| Formula | Symmetry | Case | Method | Remark | Result | lab value |
|---|---|---|---|---|---|---|
| WNb3S6 | R3, No. 146 | - | PBEsol+DMFT | - | electronic heat capacity coefficient γ 19.62 mJ/(mol K²) | - |
| Zr6PtIn | Pm-3 | - | r2SCAN | - | energy above hull 32 meV/atom; cohesive energy 5.71 eV/atom; states at Fermi level 1.11 per eV per atom; unenhanced Sommerfeld coefficient 20.96 mJ/(mol K²); density 8.40 g/cm³; formation energy with spin-orbit coupling -0.436 eV/atom | - |
| ZnAu6Nb | P4/mmm, No. 123 | - | PBEsol+DMFT | - | electronic heat capacity coefficient γ 17.928 mJ/(mol K²) | - |
| AuCuTi2 | Pmma, No. 51 | - | r2SCAN | - | energy above hull 32 meV/atom; cohesive energy 4.46 eV/atom; states at Fermi level 0.52 per eV per atom; unenhanced Sommerfeld coefficient 4.88 mJ/(mol K²); density 9.49 g/cm³; formation energy with spin-orbit coupling -0.314 eV/atom | - |
| Al4AuPtY2 | Amm2, No. 38 | - | r2SCAN | - | energy above hull 9 meV/atom; cohesive energy 4.88 eV/atom; states at Fermi level 0.23 per eV per atom; unenhanced Sommerfeld coefficient 4.32 mJ/(mol K²); density 7.37 g/cm³; formation energy with spin-orbit coupling -0.927 eV/atom | - |
| NbS | P-6m2, No. 187 | - | PBEsol | - | lowest optical phonon at the zone centre (negative if imaginary) 364.8 cm⁻¹; mean linear thermal expansion coefficient at 300 K 7.351 10⁻⁶/K; thermal expansion coefficient across the c axis at 300 K 5.316 10⁻⁶/K; thermal expansion coefficient along the c axis at 300 K 11.42 10⁻⁶/K; mean Grüneisen parameter at 300 K 1.781; heat capacity at constant pressure at 300 K 44.96 J/(mol K) | - |
| HoAu4 | I4/m | - | r2SCAN | 4f levels left out | energy above hull 0.0 meV/atom; states at Fermi level 0.29 per eV per atom; unenhanced Sommerfeld coefficient 3.40 mJ/(mol K²); density 16.76 g/cm³; formation energy with spin-orbit coupling -0.647 eV/atom | - |
| Y6GaTe3S2 | C2/m | - | r2SCAN+rVV10 | - | energy above hull 13 meV/atom; cohesive energy 5.28 eV/atom; states at Fermi level 0.39 per eV per atom; unenhanced Sommerfeld coefficient 11.0 mJ/(mol K²); density 5.65 g/cm³; formation energy with spin-orbit coupling -1.716 eV/atom | - |
| Ba7Al13 | P-3m1 | - | r2SCAN | - | energy above hull 30 meV/atom; cohesive energy 3.32 eV/atom; states at Fermi level 0.37 per eV per atom; unenhanced Sommerfeld coefficient 17.4 mJ/(mol K²); density 3.99 g/cm³ | density = 3.87 g/cm³ (single crystal, measured density) |
| In2Pr2BaO7 | P42/mnm, No. 136 | - | r2SCAN | - | isochoric heat capacity (50 K) 55 J/(mol K); isochoric heat capacity (100 K) 131 J/(mol K); isochoric heat capacity (200 K) 216 J/(mol K); isochoric heat capacity (298 K) 252 J/(mol K); isochoric heat capacity (600 K) 286 J/(mol K); isochoric heat capacity (1000 K) 294 J/(mol K) | - |
| Ru2TiSc | P4/mmm, No. 123 | - | r2SCAN | - | energy above hull 0.0 meV/atom; cohesive energy 6.05 eV/atom; states at Fermi level 0.43 per eV per atom; unenhanced Sommerfeld coefficient 4.08 mJ/(mol K²); density 8.00 g/cm³ | - |
| B2 CdSr | - | - | PBEsol | - | mean linear thermal expansion coefficient at 300 K 21.54 10⁻⁶/K; mean Grüneisen parameter at 300 K 1.393; heat capacity at constant pressure at 300 K 51.52 J/(mol K); entropy at 298.15 K 102.44 J/(mol K) | - |
| Ni10LaSi2 | P4/nmm, No. 129 | - | r2SCAN | - | energy above hull 42 meV/atom; cohesive energy 4.96 eV/atom; states at Fermi level 0.57 per eV per atom; unenhanced Sommerfeld coefficient 17.6 mJ/(mol K²); density 8.23 g/cm³ | - |
| W2NiP3 | C2/m | (100) surface, 6.1 Å film | PBEsol+DMFT | - | electronic heat capacity coefficient γ 11.442 mJ/(mol K²) | - |
| GaPdTa6 | Pm-3, No. 200 | - | PBEsol+DMFT | - | electronic heat capacity coefficient γ 34.096 mJ/(mol K²) | - |
| Al5C3N | P63mc, No. 186 | - | r2SCAN | - | volume at 300 K 11.41 Å³/atom; density at 300 K 2.99 g/cm³; static bulk modulus 176 GPa; bulk modulus at 0 K 171 GPa; bulk modulus at 300 K 170 GPa; heat capacity at constant pressure at 300 K 148.5 J/(mol K) | volume = 11.22 Å³/atom (diffraction), density = 3.039 g/cm³ (X-ray density, X-ray diffraction) |